r²SCAN predicts that calcium cadmium phosphide (Ca2CdP2) (space group Cmc21) has a refractive indices for light polarised (along a) of 2.890, a refractive indices for light polarised (along b) of 2.905 and a refractive indices for light polarised (along c) of 2.851.
r2SCAN and r2SCAN+rVV10 predicts that HgAsP (space group P3m1) has a refractive indices for light polarised (across c) of 3.893 and a refractive indices for light polarised (along c) of 3.261.
r²SCAN predicts that strontium scandium gallium oxide (Sr2ScGaO5) (space group Ima2) has a refractive indices for light polarised (along a) of 1.891, a refractive indices for light polarised (along b) of 1.925 and a refractive indices for light polarised (along c) of 1.915.
r²SCAN gives Zn2InPN4 (space group Pmn21) a refractive indices for light polarised (along a) of 2.355, a refractive indices for light polarised (along b) of 2.281 and a refractive indices for light polarised (along c) of 2.347.
r2SCAN and r2SCAN+rVV10 predicts that SbP5 (space group Cm) has a refractive indices for light polarised (at θ = 21° from z and φ = 0° from x) of 3.186, a refractive indices for light polarised (along b) of 3.529 and a refractive indices for light polarised (at θ = 69° from z and φ = 180° from x) of 3.687.
r²SCAN predicts that GaPO4 (space group C2221) has a refractive indices for light polarised (along a) of 1.571, a refractive indices for light polarised (along b) of 1.568 and a refractive indices for light polarised (along c) of 1.562. In experiments on GaPO4 (P3121), the refractive index is 1.599 (single crystal, in the basal plane) and the refractive index is 1.611 (single crystal, along c).
r²SCAN predicts that AlTa3(PO4)6 (space group R3) has a refractive indices for light polarised (across c) of 1.739 and a refractive indices for light polarised (along c) of 1.709.
r²SCAN predicts that SrAg2SnS4 (space group I222) has a refractive indices for light polarised (along a) of 2.614, a refractive indices for light polarised (along b) of 2.538 and a refractive indices for light polarised (along c) of 2.331.
r2SCAN and r2SCAN+rVV10 gives mercury beryllium telluride (HgBeTe2) (space group I-42d) a refractive indices for light polarised (across c) of 3.130 and a refractive indices for light polarised (along c) of 2.964.
r²SCAN gives magnesium zinc molybdenum nitride (Mg2ZnMoN4) (space group I-42m) a refractive indices for light polarised (across c) of 2.451 and a refractive indices for light polarised (along c) of 2.218.
r²SCAN predicts that Sr2MgGe2O7 melilite has a refractive indices for light polarised (across c) of 1.696 and a refractive indices for light polarised (along c) of 1.722.
r2SCAN and r2SCAN+rVV10 gives indium gallium tin fluoride (InGaSnF6) (space group P3m1) a refractive indices for light polarised (across c) of 1.801 and a refractive indices for light polarised (along c) of 1.729.
r2SCAN and r2SCAN+rVV10 gives ZnInAlSe4 (space group I-4) a refractive indices for light polarised (across c) of 2.498 and a refractive indices for light polarised (along c) of 2.493.
r²SCAN gives Ag3TaTe2Se2 (space group Cmm2) a refractive indices for light polarised (along a) of 2.473, a refractive indices for light polarised (along b) of 2.454 and a refractive indices for light polarised (along c) of 2.410.
r²SCAN gives ordered Sn0.75Ge0.25S (space group Pm) a refractive indices for light polarised (at θ = 79° from z and φ = 180° from x) of 3.341, a refractive indices for light polarised (at θ = 11° from z and φ = 0° from x) of 3.528 and a refractive indices for light polarised (along b) of 3.602.
r2SCAN and r2SCAN+rVV10 predicts that CdInPS (space group R3m) has a refractive indices for light polarised (across c) of 2.745 and a refractive indices for light polarised (along c) of 2.667.
r²SCAN gives NaGaO2 (space group Pna21) a refractive indices for light polarised (along a) of 1.713, a refractive indices for light polarised (along b) of 1.691 and a refractive indices for light polarised (along c) of 1.703.
r²SCAN predicts that cadmium beryllium telluride (Cd4BeTe5) (space group I-4) has a refractive indices for light polarised (across c) of 2.728 and a refractive indices for light polarised (along c) of 2.742.
r²SCAN predicts that zinc beryllium selenide (ZnBeSe2) (space group Cm) has a refractive indices for light polarised (at θ = 85° from z and φ = 0° from x) of 2.437, a refractive indices for light polarised (along b) of 2.439 and a refractive indices for light polarised (at θ = 5° from z and φ = 180° from x) of 2.465.
r²SCAN gives CdIn4P4Se (space group R3m) a refractive indices for light polarised (across c) of 3.018 and a refractive indices for light polarised (along c) of 3.017.
r2SCAN and r2SCAN+rVV10 predicts that Ag3NbTe2S2 (space group Cmm2) has a refractive indices for light polarised (along a) of 2.562, a refractive indices for light polarised (along b) of 2.460 and a refractive indices for light polarised (along c) of 2.395.
r2SCAN and r2SCAN+rVV10 predicts that Y2Ag2Te3S (space group Cm) has a refractive indices for light polarised (along z) of 3.004, a refractive indices for light polarised (along a) of 3.081 and a refractive indices for light polarised (along b) of 3.118.
r²SCAN gives barium calcium zinc arsenide (BaCaZnAs2) (space group Cmc21) a refractive indices for light polarised (along a) of 3.120, a refractive indices for light polarised (along b) of 3.107 and a refractive indices for light polarised (along c) of 3.078.
r²SCAN gives ordered GeTe0.25Se0.75 (space group Pmn21) a refractive indices for light polarised (along a) of 6.159, a refractive indices for light polarised (along b) of 5.156 and a refractive indices for light polarised (along c) of 5.032.